When SrMg5Sn3 (Cmcm) is calculated with r2SCAN meta-GGA, the V/N is 27.2 Å^3/atom.

When NiBi3 (Im-3) is calculated with r²SCAN+rVV10, the V/N is 27.1 Å^3/atom.

When Sm4Cd2PdPtO12 (P-1) is calculated with HSEsol, the V/N is 12.5 Å^3/atom.

We ran r2SCAN meta-GGA on Na3TaNb2O6 (P-6m2) and found that its V/N is 10.9 Å^3/atom.

We ran HSE06 hybrid DFT on zircon-type gadolinium orthoarsenate and found that its V/N is 13.6 Å^3/atom.

We ran r²SCAN+U+rVV10 on CsFeCrCl6 (C2) and found that its V/N is 29.4 Å^3/atom.

We ran SevenNet-0+D3(BJ) (machine-learned potential) on Li2InGaSe4 (I-4) (at a pressure of 1.5 GPa) and found that its V/N is 23.3 Å^3/atom.

When Cu2Au6Ge (C2/m) is calculated with r2SCAN meta-GGA, the V/N is 16.2 Å^3/atom.

We ran PET-OMAD-S (machine-learned potential) on Pb5ZnSe6 (C2/m) and found that its V/N is 26.9 Å^3/atom.

When D03 Cu3Al (+0.5% [111] uniaxial strain) is calculated with DFT (PBEsol), the V/N is 12.2 Å^3/atom.

When Y2SiCl2 (R-3m) is calculated with r²SCAN+rVV10, the V/N is 26.1 Å^3/atom.

When La2PtCuN (P4/mmm) is calculated with HSE06 hybrid DFT, the V/N is 20.2 Å^3/atom.

When Zr3BSe2 (P63/mmc) is calculated with r2SCAN meta-GGA, the V/N is 18.4 Å^3/atom.

We ran r2SCAN meta-GGA on Nb3V3Sb2 (Pmm2) and found that its V/N is 16.7 Å^3/atom.

When CaZrO3 (Cmcm) is calculated with HISS+SOC, the V/N is 12.5 Å^3/atom. Measurements on CaZrO3 (Pm-3m) find a volume of 12.99 Å³/atom (diffraction).

When K3NaCr2Br9 (P-3m1) is calculated with r²SCAN+U+rVV10, the V/N is 29.3 Å^3/atom.

We ran DFT (PBEsol) on CoPtGe8 (C222) and found that its V/N is 16.6 Å^3/atom.

We ran SCAN+rVV10 on HfSiO4 (I41/amd) (+1% uniaxial strain along [001]) and found that its V/N is 10.6 Å^3/atom. When unstrained HfSiO4 (I41/amd) is measured, the volume is 10.73 Å³/atom (diffraction).

When BaLaIn2Sn2 (P-3m1) is calculated with r2SCAN meta-GGA, the V/N is 33.1 Å^3/atom.

When BaAu2SnTe4 (I222) is calculated with GAM (remark: doubtful: it relaxed to a cell whose proportions differ from the given one's by over 8%), the V/N is 40.1 Å^3/atom.

We ran SevenNet-l3i5 (machine-learned potential) on BaVMnP2 (I-4m2) (-0.75% biaxial strain in the (001) plane) and found that its V/N is 19.2 Å^3/atom.

When CuAg5As2S8 (C2) (at a pressure of 0.5 GPa) is calculated with HSE06 hybrid DFT, the V/N is 21.9 Å^3/atom.

We ran PET-OMat-S (machine-learned potential) on ZrPd2Au (I4/mmm) (at a pressure of 10 GPa) and found that its V/N is 16.1 Å^3/atom.

When Ni2In3 (P-3m1) is calculated with DFT (PBEsol), the V/N is 17.3 Å^3/atom. Experiment gives it a volume of 17.65 Å³/atom (diffraction).

We ran r²SCAN+U on NiNb7V7AsO32 (P1) and found that its V/N is 10.7 Å^3/atom.

We ran DFT-LDA on Y2Ge2O7 (yttrium digermanate) (C2/m) and found that its V/N is 13.4 Å^3/atom. Experiment gives Y2Ge2O7 (P43212) a volume of 13.01 Å³/atom (295 K, diffraction).

We ran r2SCAN meta-GGA on Ag3CuO2 (R-3m) and found that its V/N is 16.6 Å^3/atom.

We ran HSE06 hybrid DFT on Na3H2F (Immm) and found that its V/N is 13.3 Å^3/atom.

When Y3PdAl3Si2 (P-62m) is calculated with r2SCAN meta-GGA, the V/N is 19.4 Å^3/atom.

When NaSrP (F-43m) is calculated with PET-OMAD-S (machine-learned potential), the V/N is 28.4 Å^3/atom.

We ran DFT (PBEsol) on Nb12As3P (Fm-3) and found that its V/N is 16.2 Å^3/atom.

When Cr6AlGe (Pm-3) is calculated with DFT (PBEsol), the V/N is 11.7 Å^3/atom.